{"compound": "KCrTe2", "space_group": "R3m", "method": "r²SCAN", "ρ_calc [g/cm3]": 4.83, "energy above the convex hull of competing phases [meV/atom]": -34, "crystal binding energy relative to isolated atoms [eV atom⁻¹]": 3.03}
{"compound": "antifluorite disodium selenide", "system": "at 1 GPa", "method": "PBEsol", "incompressibility [GPa]": 30}
{"compound": "VAg₃F₆", "space_group": "#12", "method": "r²SCAN+U", "ρ_calc [g/cm3]": 5.47, "energy above the convex hull of competing phases [meV/atom]": 85}
{"compound": "antiperovskite Sc3InN", "space_group": "Pm-3m", "method": "r²SCAN", "cell volume per atom [Å3/atom]": 17.7, "experiment": "volume = 17.60 Å³/atom (diffraction)"}
{"compound": "AsTeI", "space_group": "P3m1", "method": "HSE06", "theoretical minimum direct band gap [eV]": 1.59}
{"compound": "RhZr2N2", "space_group": "I4/mmm", "method": "PBEsol", "heat of formation [eV atom⁻¹]": -1.61}
{"compound": "CoFe4GaO8", "space_group": "P21", "method": "r²SCAN+U", "heat of formation [eV atom⁻¹]": -1.71}
{"compound": "pyrite-type osmium(IV) oxide", "method": "r²SCAN", "ρ_calc [g/cm3]": 12.71, "energy above the convex hull of competing phases [meV/atom]": 75, "crystal binding energy relative to isolated atoms [eV atom⁻¹]": 5.57, "DOS(EF) [per eV per atom]": 0.43, "experiment": "OsO2 (P42/mnm): density = 11.37 g/cm³ (294.55 K, brown form), cohesive energy = 5.47 eV per atom (heats of formation)"}
{"compound": "orthorhombic tungsten(IV) telluride", "method": "r²SCAN+rVV10", "cell volume per atom [Å3/atom]": 26.3}
{"compound": "sodium indate", "space_group": "#166", "method": "PET-OMAD-S (machine-learned potential)", "incompressibility [GPa]": 93}
{"compound": "Ni2Si5P7", "space_group": "Imm2", "method": "r²SCAN", "total magnetic moment per atom [Bohr magnetons per atom]": 0.00}
{"compound": "K2HCl", "space_group": "P4/mmm", "system": "temperature: 600, doping: 21", "method": "a relaxation time of 10 fs in r²SCAN with spin-orbit coupling", "(S²σ)_max for electron doping (CRTA, τ = 10 fs, T = 600 K) [μW/(cm K²)]": 29.3, "power factor S²σ at optimal hole doping at 600 K for a relaxation time of 10 fs [μW/(cm K²)]": 28.8}